{"formula": "NaTlMg2F6", "sg": "P4/mmm, no. 123", "xc": "DFT (r2SCAN)", "theoretical minimum direct band gap [eV]": 5.02, "theoretical E_g (with SOC) [eV]": 4.70}
{"formula": "zircon-type ZrSiO4", "case": "at the r2SCAN geometry", "xc": "HISS", "theoretical minimum direct band gap [eV]": 7.74}
{"formula": "Rb2Ba2UO6", "sg": "C2/m, no. 12", "xc": "DFT (r2SCAN)", "theoretical minimum direct band gap [eV]": 2.52, "theoretical E_g (with SOC) [eV]": 2.22}
{"formula": "Ag2ZnMnO4", "sg": "P2/m, no. 10", "xc": "GW (G0W0 from r²SCAN)", "theoretical minimum direct band gap [eV]": 1.98, "theoretical E_g (with SOC) [eV]": 1.59, "Z(VBM)": 0.72, "Z_CBM": 0.72}
{"formula": "triclinic CuWO4", "sg": "P-1", "xc": "hybrid DFT (HSE06)", "theoretical minimum direct band gap [eV]": 3.59, "theoretical E_g (with SOC) [eV]": 3.50, "experiment": "band gap = 2.3 eV (triclinic, wolframite-related, 300 K, optical absorption)"}
{"formula": "Ra2LaSbO6", "sg": "Fm-3m, no. 225", "xc": "hybrid DFT (HSE06)", "theoretical minimum direct band gap [eV]": 5.47, "theoretical E_g (with SOC) [eV]": 5.47, "theoretical minimum direct band gap with spin-orbit coupling [eV]": 5.47}
{"formula": "Dy2Mo3O10(SeO3)2·H2O", "sg": "P2_1/m, no. 11", "xc": "hybrid DFT (HSE06)", "remark": "4f levels left out", "theoretical minimum direct band gap [eV]": 2.69}
{"formula": "CsAg3Se2", "sg": "C2/m", "xc": "hybrid DFT (HSE06)", "theoretical minimum direct band gap [eV]": 0.97, "theoretical E_g (with SOC) [eV]": 0.95}
{"formula": "RbMgAlH6", "sg": "Imma", "xc": "hybrid DFT (HSE06)", "theoretical minimum direct band gap [eV]": 4.20, "theoretical E_g (with SOC) [eV]": 4.20}
{"formula": "TiO2(B)", "xc": "DFT (r2SCAN)", "theoretical minimum direct band gap [eV]": 3.39, "experiment": "TiO2 (anatase, I41/amd): smallest direct gap = 3.98 eV (experiment quoted from earlier work)"}
{"formula": "hexagonal Al4SiC4", "xc": "hybrid DFT (HSE06)", "theoretical minimum direct band gap [eV]": 2.66, "experiment": "smallest direct gap = 3.2 eV (hexagonal wurtzite-type Al4SiC4, phase modulated spectroscopic ellipsometry)"}
{"formula": "Cs3OCl", "sg": "Pnma, no. 62", "xc": "hybrid DFT (HSE06)", "theoretical minimum direct band gap [eV]": 3.09, "theoretical E_g (with SOC) [eV]": 3.05}
{"formula": "Ca7CuPt2O12", "sg": "C2", "xc": "hybrid DFT (HSE06)", "theoretical minimum direct band gap [eV]": 3.18, "theoretical E_g (with SOC) [eV]": 3.11}
{"formula": "Ba5Bi2", "sg": "C2/c, no. 15", "xc": "hybrid DFT (HSE06)", "theoretical minimum direct band gap [eV]": 0.18, "theoretical E_g (with SOC) [eV]": 0.13}
{"formula": "Ti5Te4", "sg": "I4/m, no. 87", "xc": "hybrid DFT (HSE06)", "theoretical minimum direct band gap [eV]": 0.19}
{"formula": "FeCr2Ti3(PO4)6", "sg": "P1, no. 1", "xc": "r²SCAN+U", "theoretical minimum direct band gap [eV]": 0.60}